Crystal & Space group & Case & experiment & Theory & Remark & Result \\
\hline
TiHfN(001) & C2/m, No. 12 & 14.5 Å film & - & PBEsol & - & E_vac − E_F 3.82 eV \\
rutile germanium(IV) oxide & - & - & - & r²SCAN with HSE06 band edges & - & p-type doping limit above the VBM 0.46 eV \\
1T-hafnium(IV) sulfide & P-3m1, No. 164 & +2% uniaxial strain along [1-100] & HfS2 (P-3m1): band gap 2.06 eV (an indirect gap, at 20 K, by optical transmittance and thermoreflectance, on a single crystal) & HSE06+D3(BJ) & - & theoretical band gap 1.83 eV \\
ZrCu2Se2S & C2/m, No. 12 & - & - & r²SCAN & - & average QTAIM atomic volume of Cu 13.8 Å³; average QTAIM atomic volume of Zr 13.2 Å³; average QTAIM atomic volume of Se 28.1 Å³; average QTAIM atomic volume of S 23.4 Å³ \\
ThCuKSe2S & Cmcm, No. 63 & - & - & r²SCAN+rVV10 & - & main component V_zz of the EFG tensor at Se 12.3 ×10²¹ V/m²; Se quadrupolar asymmetry parameter η_Q 0.18; main component V_zz of the EFG tensor at S 6.11 ×10²¹ V/m²; S quadrupolar asymmetry parameter η_Q 0.50; magnitude of the S quadrupole coupling constant 10.3 MHz; highest nuclear quadrupole resonance frequency of sulfur 5.33 MHz \\
Y5W4Mo2O26 & P-1 & - & - & r²SCAN+U & - & cell volume per atom 14.4 Å3/atom \\
InCrBi2O6 & R3, No. 146 & - & - & r²SCAN & - & lowest optical phonon frequency at Γ (imaginary shown as negative) 77.44 cm⁻¹ \\
silver gallium germanium sulfide & P1, No. 1 & - & - & r²SCAN & - & elastic stiffness C24 1.2 GPa; elastic stiffness C25 1.0 GPa; elastic stiffness C26 -5.8 GPa; elastic stiffness C34 -2.2 GPa; elastic stiffness C35 0.2 GPa; elastic stiffness C36 0.4 GPa \\
In2Zn3S6 & P3m1, No. 156 & - & - & r²SCAN+rVV10 & - & mean Bader charge on zinc atoms 0.96 e; mean Bader charge on indium atoms 1.37 e; mean Bader charge on sulfur atoms -0.94 e \\
Dy3NTe3 & P21/c & - & - & r²SCAN+rVV10 and r²SCAN & - & Fröhlich α (holes) 1.07; polaron binding energy E_p (holes) 26 meV; hole-polaron mass m_pol 0.48 m0; ⟨ħω_LO⟩ 24 meV \\
Hf2RuPdSb2 & I-42d & at 600 K & - & r²SCAN & - & phonon frequency at 50% of cumulative κ_lat (grain size 100 nm) 71 cm⁻¹; phonon frequency at 90% of cumulative κ_lat (grain size 100 nm) 138 cm⁻¹ \\
Ga4Se3S5 & P1, No. 1 & +2.4% biaxial strain in the (001) plane & - & PBEsol & without LO-TO splitting & ω_max(Γ) 376 cm⁻¹ \\
HgZnSc6N2 & R32, No. 155 & - & - & LDA & doubtful: it includes the strain energy of another functional's geometry & formation energy per atom -1.23 eV/atom \\
Ga6InMg & P4/mmm, No. 123 & - & - & r²SCAN & - & ε_2 at 0.5 eV excluding the intraband (Drude) term 214; ε_2 at 0.75 eV excluding the intraband (Drude) term 157; ε_2 at 1 eV excluding the intraband (Drude) term 124; ε_2 at 1.25 eV excluding the intraband (Drude) term 68; ε_2 at 1.5 eV excluding the intraband (Drude) term 44; ε_2 at 2 eV excluding the intraband (Drude) term 17 \\
KLaS2 & R-3m & S vacancy, in the growth that favours it most & - & r²SCAN+rVV10 with HSE06 band edges & further charges may be stable & formation energy ΔE_f with the Fermi level at the center of the bandgap -0.31 eV \\
antiperovskite CuCo3N & - & - & - & r²SCAN & - & maximum atomic magnetic moment μ_max 1.57 Bohr magnetons; μ_0M_s 1.11 T; unsigned degree of spin polarisation at E_F 50 %; energy of the lowest non-ferromagnetic order relative to the ferromagnetic state 78 meV per magnetic atom \\
CeO2(111) [Fm-3m] on a Bi2Te3(0001) [R-3m] substrate & - & - & - & r²SCAN+rVV10 & - & separation work 0.301 J/m²; closest atomic contact across the interface 3.09 Å; dipole potential step across the interface -0.00557 eV \\
ZnRu2Nb & Fm-3m, No. 225 & - & - & WC & - & N(E) within ~0.2 eV of E_F 0.890 states/eV per atom; Fermi velocity averaged over the Fermi surface 3.505 10⁵ m/s \\
norsethite barium magnesium carbonate & R-3m, No. 166 & - & BaMg(CO3)2 (norsethite, R32): density 3.838 g/cm³ (298 K, X-ray) & r²SCAN & - & E above hull 2 meV atom⁻¹; cohesive energy E_c 5.93 eV/atom; mass per unit volume 3.86 g/cm^3 \\
NiCu2Co2 & P1, No. 1 & - & - & PBEsol+DMFT & - & maximum PM-phase persistent d-shell moment 1.099 Bohr magnetons; maximum instantaneous local moment of a d shell 1.667 Bohr magnetons; quasiparticle mass enhancement 2.828 \\
Co2AlSi2(0001) [P-3m1] on a CdSiAs2(110) [I-42d] substrate & - & - & - & r²SCAN+rVV10 & this method failed a lab check: work of separation & separation work 1.32 J/m² \\
Hg3Rb2S4 & Ibam, No. 72 & S-site vacancy (V_S) & - & DD-RSH-CAM & - & transition level (2+/0) above E_v 1.54 eV; transition level (2+/0) below E_c 1.86 eV \\
NiCo3Y2As4 & P-4m2, No. 115 & - & - & r²SCAN & - & maximum ρλ over the transport axes 72.3 ×10⁻¹⁶ Ω m² \\
Ni6Y12Si & Im-3, No. 204 & - & - & r²SCAN & - & g(E_F) 0.90 per eV per atom \\